Calculated properties

At the LDA level, Ca₆SiGeO₂ (Imm2, No. 44) (at p = 2 GPa) shows a computed band gap of 0.00 eV. Experiment gives Ca6SiGeO2 (alloy, Pnma) at ambient pressure a band gap of 0.84 eV (diffuse reflectance).